compound	space group	system	theory	remark	result	experimental value
GdSeO3Cl	Pnma, orthorhombic	-	DFT-r2SCAN	-	Vzz at the Cl nucleus 5.00 ×10²¹ V/m²; (Vxx − Vyy)/Vzz at the Cl site 0.35; modulus of the chlorine nuclear quadrupole coupling e²Qq/h 9.88 MHz; highest pure quadrupole resonance frequency of chlorine 5.04 MHz	-
CuSr2TeO6	I4/m, tetragonal	-	DFT-HSE06	-	calculated lowest direct bandgap 3.67 eV; calculated Eg (with SOC) 3.52 eV	-
CuInSeS	I212121	(101) surface, ending in Cu over Se, from the bulk band edges	DFT-r2SCAN	-	surface ionization energy 5.09 eV	-
PtNaCsH6	P312, trigonal	-	DFT-r2SCAN	-	calculated spin-orbit-corrected direct band-gap energy 4.50 eV	-
NH4NiMoSe4	P1, triclinic	-	r2SCAN+rVV10 shifted to the HSE06 gap	-	calculated energy difference ΔE (absorption onset minus band gap) 0.10 eV; optical absorption edge at 10 μm⁻¹ (direct transitions only) 1.45 eV; direct absorption coefficient at 589 nm 17 per μm; theoretical maximum power conversion efficiency of a 0.5 μm thick solar cell from direct absorption 30.1 %	-
SnInIrCa	Cmc21, orthorhombic	-	DFT-r2SCAN	-	450 nm reflectance 43 %; 550 nm reflectance 44 %; 633 nm reflectance 50 %; 650 nm reflectance 53 %	-
BiNiO5As	P-1, triclinic	temperature: 600 K	r2SCAN+U	-	frequency at 50% cumulative lattice thermal conductivity 43 cm^-1; frequency at 90% cumulative lattice thermal conductivity 159 cm^-1	-
quartz-type AlAsO4	-	-	r2SCAN+rVV10	-	compression modulus 38 GPa	bulk modulus 36 GPa (low-quartz type, single crystal, single-crystal X-ray diffraction in diamond-anvil cell)
Pb5O8S	P21/c, monoclinic	native oxygen interstitial	r2SCAN with HSE06 band edges	further charges may be stable	(2+/0) level relative to the valence band maximum 0.71 eV; (2+/0) level's depth below the conduction band minimum 2.73 eV; (0/-) level relative to the valence band maximum 1.51 eV; (0/-) level's depth below the conduction band minimum 1.94 eV; (-/2-) level relative to the valence band maximum 1.62 eV; (-/2-) level's depth below the conduction band minimum 1.83 eV	-
SnZnMg2F8	Cmmm, orthorhombic	-	DFT-r2SCAN	has imaginary modes	softest phonon mode frequency (negative if unstable) -84 cm^-1; phonon cutoff frequency 574 cm^-1; frequency of the highest longitudinal optical (LO) mode at the Γ point 574 cm^-1	-
TiNa2CsBr6	P1, triclinic	-	DFT-HSE06	-	calculated lowest direct bandgap 2.66 eV	-
HfxZr1−xSiO4 (x = 0.375)	I41/amd, tetragonal	statistically disordered mixed crystal	DFT-HSE06	-	calculated Eg (with SOC) 6.59 eV; calculated lowest direct bandgap 6.85 eV; calculated band-gap bowing 0.98 eV	-
Cu3PdZr4	Cm, monoclinic	-	DFT-r2SCAN	-	imaginary dielectric function ε2 (interband only) at 3 eV 13; imaginary dielectric function ε2 (interband only) at 5 eV 7.0	-
In5Pt3Sr2	Cmc21, orthorhombic	-	DFT-r2SCAN	-	density of states at the Fermi level 0.50 per eV per atom	-
Al3Ga3N4As2	P3m1, trigonal	germanium substitutional on aluminum (next to 3 N), substitution level 1/9	DFT-r2SCAN	-	density of states within about 0.4 eV of the Fermi energy 0.077 states/eV per atom	-
Ni5Pu	P6/mmm, hexagonal	(0001) in-plane biaxial strain of +1%	DFT-PBEsol	doubtful	density of states within about 0.2 eV of the Fermi energy 2.221 states/eV per atom; spin polarization near EF 81.50 %; maximum spin magnetic moment on a single atom 4.508 Bohr magnetons; energy relative to the unstrained structure 2.639 meV atom⁻¹	-